Computed values

When Co3Ga2Ge2 (Cmmm) is calculated with r2SCAN, the mean atomic volume is 12.9 Å3/atom.

When MnPt5As (No. 123) is calculated with r2SCAN, the Mn-site μ_spin magnitude (incl. SOC) is 4.18 μ_B, the Pt-site μ_spin magnitude (incl. SOC) is 0.10 μ_B and the total spin moment M_spin with spin–orbit coupling (SOC) is 4.65 μB per formula unit.

When NaIO3 (P63) is calculated with r2SCAN, the formation energy relative to the convex hull is 30 meV/atom, the cohesive energy of the solid is 3.10 eV atom⁻¹, the mass density is 3.96 g/cm³ and the heat of formation with spin-orbit effects included is -0.913 eV atom⁻¹. Experiment gives NaIO3 (Pnma) a formation enthalpy of -481.8 kJ/mol (298.15 K, National Bureau of Standards evaluation of thermochemical measurements). Experiment gives NaIO3 (orthorhombic, Pnma) a density of 4.277 g/cm³.

We ran r2SCAN on TiMo3 (No. 123) and found that its N(E) within ~0.2 eV of E_F is 0.792 states/eV per atom, its avg. Fermi velocity v_F is 5.506 10⁵ m/s, its polycrystalline shear modulus in the Voigt-Reuss-Hill approximation is 73.85 GPa, its modulus of elasticity (Hill average) is 200.2 GPa, its C11 is 318.6 GPa and its C12 is 220.5 GPa.

We ran r²SCAN+rVV10 on coronene (C24H12) and found that its electron density-of-states effective mass is 4.6 m0, its 300 K effective density of conduction-band states N_C is 2.5e+20 cm⁻³, its spacing of the two lowest CBs is 0.00 eV, its hole effective mass m_h* is 4.3 m0, its hole density-of-states effective mass is 7.2 m0 and its valence-band effective DOS at 300 K is 4.9e+20 cm⁻³.

When YbNiC2 (No. 38) is calculated with r2SCAN, the interband contribution to ε_2 at 3 eV is 11 and the interband contribution to ε_2 at 5 eV is 5.0.

When Sr2ScAsO6 (No. 225) is calculated with r2SCAN, the stiffness matrix element C11 is 322 GPa, the stiffness matrix element C12 is 97.9 GPa and the stiffness matrix element C44 is 114 GPa.

We ran HSE06 on SrZnI4 (No. 62) and found that its calculated direct gap E_g^dir is 4.01 eV and its calculated electronic band gap E_g with SOC included is 3.74 eV.

When MgCd3Te4 (I-42m) (-1.5% biaxial strain in the (110) plane) is calculated with HSE06, the perpendicular strain ε_⊥ along the (110) normal is 1.389 %.

We ran r2SCAN on Zr5Bi4 (No. 193) and found that its N(E) within ~0.4 eV of E_F is 0.629 states/eV per atom.

We ran r²SCAN+rVV10 on C6H10O6 (No. 5) and found that its slope of E_g versus pressure is -101 meV/GPa, its calculated slope of E_g versus the natural logarithm of volume is 1.60 eV, its calculated direct band gap deformation potential ∂E_g,dir/∂ln V is 1.53 eV and its bulk modulus −V(∂P/∂V) is 15.8 GPa.

When In2S3(001)/Cs2S(100) is calculated with r²SCAN+rVV10 with HSE06 band edges, the ΔE_v (In2S3 relative to Cs2S) is -1.80 eV and the ΔE_c (In2S3 relative to Cs2S) is -3.09 eV.

When Al(100)/Cr(100), lattice match 2 is calculated with r²SCAN+rVV10, the work per unit area to separate the interface into two free surfaces is 2.65 J m⁻², the shortest interatomic distance across the interface is 2.55 Å and the V_CPD is 0.504 eV.

When Ba3YHf2O9 (P-3m1) is calculated with HSE06, the calculated energy band gap is 0.00 eV.

We ran r2SCAN on BaSrTe2 (No. 166) ([11-20] axis strained by +3%, remaining dimensions unchanged) and found that its avg. NN distance r_NN is 3.413 Å, its shortest Ba nearest-neighbour distance is 3.505 Å and its longest Ba bond length in the first coordination shell is 3.550 Å.

When Zn2SiO5 (No. 44) is calculated with r²SCAN + spin-orbit coupling, the hole-band spin splitting is 0.00 meV and the conduction-band spin splitting Δ_c is 0.00 meV.

We ran r2SCAN on KZrS2 (No. 166) (remark: metallic, and in good metals electrons carry most of the heat) and found that its bulk modulus divided by modulus of rigidity is 1.58, its longitudinal wave velocity is 5.61 km s⁻¹, its shear sound velocity is 3.29 km s⁻¹, its Debye sound velocity v_D is 3.65 km s⁻¹, its Debye temperature is 385 K and its κ_L,min is 0.85 W/m·K.

We ran r2SCAN on Fe3Sn (Pmmn) and found that its spontaneous magnetization is 1.66 T and its DOS spin polarization at E_F is -32 %. When Fe3Sn (P63/mmc) is measured, the saturation magnetisation is 1.48 T (300 K).

When KAlTe2 (C2/c) is calculated with r²SCAN+rVV10, the distance between the nearest aluminum and tellurium atoms is 2.61 Å and the distance between the nearest potassium and tellurium atoms is 3.48 Å.

When ZnSnGe2Cl8 (No. 2) is calculated with r²SCAN+rVV10, the CB effective mass m_n* within the layers is 1.3 m0, the electron density-of-states effective mass is 1.8 m0, the 300 K effective density of conduction-band states N_C is 6e+19 cm⁻³, the spacing of the two lowest CBs is 0.26 eV, the hole effective mass m_h* is 2.7 m0 and the in-plane hole mass is 2.9 m0.

When La3Al2Ge2 (No. 12) is calculated with r2SCAN, the absorption cross section per unit volume of a small sphere in water from 400 to 700 nm is 15 μm²/μm³ and the absorption cross section per unit volume of a small sphere in water from 700 to 1350 nm is 5.7 μm²/μm³.

We ran r²SCAN+rVV10 on Tl9CeTe6 (No. 87) and found that its spontaneous magnetization is 0.022 T.

We ran r²SCAN+rVV10 on Ba3Te (No. 166) and found that its 5p-projected electron count per Ba site in the occupied bands is 6.0, its DOS-weighted average of E − E_F over occupied Ba 5p states is -14.74 eV, its 5s-projected electron count per Te site in the occupied bands is 1.9, its DOS-weighted average of E − E_F over occupied Te 5s states is -11.38 eV, its 5p-projected electron count per Te site in the occupied bands is 5.4 and its DOS-weighted average of E − E_F over occupied Te 5p states is -3.15 eV.

We ran MS2 on Zn2MoO4(SeO3) (P21) and found that its calculated direct gap E_g^dir is 3.94 eV.